DFT results

Task: estimate the r2SCAN result for trigonal yttrium scandium gold silicide YScAu2Si2 (P3m1).
Answer: formation energy per atom -0.85 eV per atom

Q: What does LDA give for Hg3STe2 (Cc)?
A: The formation energy per atom is -0.18 eV per atom.

Task: estimate the LDA result for Ga2Al2PSb3 (R3m) (remark: doubtful: it includes the strain energy of another functional's geometry).
Answer: formation energy per atom -0.14 eV per atom

Q: What does LDA give for HgSnSTe (C2/m)?
A: The formation energy per atom is -0.31 eV per atom.

Task: estimate the PET-MAD-S 1.6 (machine-learned potential) result for orthorhombic palladium sulfide Pd3S (Cmcm).
Answer: formation energy per atom -0.28 eV per atom

Task: estimate the HSE06 result for rhombohedral BP (boron monophosphide) (R3m).
Answer: formation energy per atom -0.49 eV per atom
Experimentally, BP (F-43m) has a formation enthalpy of -115 kJ/mol (from β-rhombohedral boron and white phosphorus, at 298 K, by fluorine combustion calorimetry).

Task: estimate the r2SCAN result for tetragonal rubidium cobalt arsenide RbCo2As2 (I4/mmm).
Answer: formation energy per atom -0.36 eV per atom

Task: estimate the r²SCAN+rVV10 result for C6H10O3 (P-1).
Answer: formation energy per atom -0.44 eV per atom

Task: estimate the r²SCAN+U result for cubic magnesium iron oxide Mg3FeO4 (Pm-3m).
Answer: formation energy per atom -2.63 eV per atom

Q: What does HSE06 give for AuAg4Sn (C2/m)?
A: The formation energy per atom is -0.04 eV per atom.

Q: What does r2SCAN give for trigonal nickel zinc antimonide Ni3Zn2Sb (P-3m1)?
A: The formation energy per atom is -0.15 eV per atom.

Q: What does r2SCAN give for tetragonal V2Au3 intermetallic (P4/nmm)?
A: The formation energy per atom is -0.13 eV per atom.

Task: estimate the BLYP result for cubic Eu3S4 (trieuropium tetrasulfide) (I-43d).
Answer: formation energy per atom -1.97 eV per atom

Task: estimate the PBEsol result for trigonal lithium indium lead oxide LiInPb2O6 (P-31m).
Answer: formation energy per atom -1.19 eV per atom

Task: estimate the PET-OMat-S (machine-learned potential) result for In3Al2Ga2N2As5 (Cm).
Answer: formation energy per atom -0.26 eV per atom

Task: estimate the r²SCAN+rVV10 result for tetragonal La4Ni3Bi8 intermetallic (P-4m2).
Answer: formation energy per atom -0.69 eV per atom